DFT results

NaLiZnTe2 (P3m1) by PBEsol → frequency of the lowest Γ-point optical mode (negative values denote imaginary frequencies) 51.99 cm^-1
Ba2TiMnSe6 (P-3m1) by r2SCAN (remark: not the ground state) → frequency of the lowest Γ-point optical mode (negative values denote imaginary frequencies) 28.50 cm^-1
VMnGa (I4mm), +1.5% uniaxial strain parallel to [001] by PET-OMat-S (machine-learned potential) → frequency of the lowest Γ-point optical mode (negative values denote imaginary frequencies) 180.5 cm^-1
InSbSSe2 (P3m1) by r2SCAN+D3(BJ) → frequency of the lowest Γ-point optical mode (negative values denote imaginary frequencies) 41.28 cm^-1
anatase TiO2 (I41/amd), +0.8% uniaxial strain along [001] by PET-OMAD-S (machine-learned potential) → frequency of the lowest Γ-point optical mode (negative values denote imaginary frequencies) 128.5 cm^-1, average lattice thermal conductivity at 300 K 8.871 W/m-K, 300 K lattice thermal conductivity (LTC) transverse to the c axis 10.61 W/m-K, c-axis component of the lattice thermal conductivity tensor at 300 K 5.391 W/m-K, average lattice thermal conductivity of the isotopically pure crystal at 300 K 8.896 W/m-K; vs experiment: TiO2 (I41/amd): thermal conductivity = 13.9 W/(m K) (film, 345 nm, in the basal plane, 295 K, beam-offset time-domain thermoreflectance), thermal conductivity = 4.3 W/(m K) (film, 345 nm, along c, 295 K, time-domain thermoreflectance); TiO2 (anatase, I41/amd): thermal conductivity = 5.7 W/(m K) (300 nm polycrystalline sputtered film, through-thickness, electrical conductivity below 3 S/m, pulsed light heating thermoreflectance)
Rb2SnH6 (P-3m1) by HSE06 → frequency of the lowest Γ-point optical mode (negative values denote imaginary frequencies) 64.80 cm^-1
NbRh3 (Pm-3m), ε_biax = -1% in the (111) plane by HSE06 → frequency of the lowest Γ-point optical mode (negative values denote imaginary frequencies) 147.3 cm^-1
SiN (Pnnm) by r2SCAN → frequency of the lowest Γ-point optical mode (negative values denote imaginary frequencies) 79.54 cm^-1, average electronic part of the relative permittivity 4.836, mean long-wavelength refractive index 2.199; vs experiment: SiN (phase not stated): refractive index = 2.2 (at 1550 nm, LPCVD film, nominal composition)
NiCu3Ag2 (P-3m1), +2% uniaxial strain parallel to [0001] by EAM (force field) → frequency of the lowest Γ-point optical mode (negative values denote imaginary frequencies) 38.82 cm^-1
CuAlSe2 (P4_2/m), ε_biax = +2.25% in the (001) plane by WC → frequency of the lowest Γ-point optical mode (negative values denote imaginary frequencies) 41.10 cm^-1
MgZn2O3 (P6_3mc) by r2SCAN → frequency of the lowest Γ-point optical mode (negative values denote imaginary frequencies) 56.65 cm^-1, average lattice thermal conductivity at 300 K 34.93 W/m-K, 300 K lattice thermal conductivity (LTC) transverse to the c axis 40.16 W/m-K, c-axis component of the lattice thermal conductivity tensor at 300 K 24.47 W/m-K, average lattice thermal conductivity of the isotopically pure crystal at 300 K 37.87 W/m-K
BaGeF6 (R-3) by r2SCAN → frequency of the lowest Γ-point optical mode (negative values denote imaginary frequencies) 74.88 cm^-1, average electronic part of the relative permittivity 2.130, mean long-wavelength refractive index 1.460, refractive index difference n_e − n_o 0.001
Cs2LiInCl6 (P-3m1), +1.5% uniaxial strain parallel to [1-100] by HSE06 → frequency of the lowest Γ-point optical mode (negative values denote imaginary frequencies) 28.89 cm^-1
Cs2Al2As2S (C2/m) by HSE06 → frequency of the lowest Γ-point optical mode (negative values denote imaginary frequencies) 47.85 cm^-1
Ba5Ta4O15 (P-3m1), under uniaxial strain of +1.6% in the [1-100] direction, other dimensions fixed by PET-OMat-S (machine-learned potential) → frequency of the lowest Γ-point optical mode (negative values denote imaginary frequencies) 48.75 cm^-1
SrCaNI (P6_3mc) by PET-MAD-S 1.6 (machine-learned potential) → frequency of the lowest Γ-point optical mode (negative values denote imaginary frequencies) 49.41 cm^-1
Ti2Ag (I4/mmm), -1.5% uniaxial strain parallel to [001] by HSE06 → frequency of the lowest Γ-point optical mode (negative values denote imaginary frequencies) 132.9 cm^-1
SC16 AlAs by GAM → frequency of the lowest Γ-point optical mode (negative values denote imaginary frequencies) 90.06 cm^-1
InGa6As4Sb3 (Cm) by PBEsol → frequency of the lowest Γ-point optical mode (negative values denote imaginary frequencies) 35.87 cm^-1
LaRuNiP2 (I-4m2) by HSE06 → frequency of the lowest Γ-point optical mode (negative values denote imaginary frequencies) 95.80 cm^-1
ordered Sr0.8Ca0.2Te (I4/mmm) by PET-OMat-S (machine-learned potential) → frequency of the lowest Γ-point optical mode (negative values denote imaginary frequencies) 30.72 cm^-1
TaNb3C2As2 (P3m1) by PET-OMat-S (machine-learned potential) → frequency of the lowest Γ-point optical mode (negative values denote imaginary frequencies) 94.18 cm^-1
HfNbAsP (P-6m2) by PBEsol → frequency of the lowest Γ-point optical mode (negative values denote imaginary frequencies) 88.53 cm^-1
CaInGeH (P3m1) by HISS → frequency of the lowest Γ-point optical mode (negative values denote imaginary frequencies) 118.1 cm^-1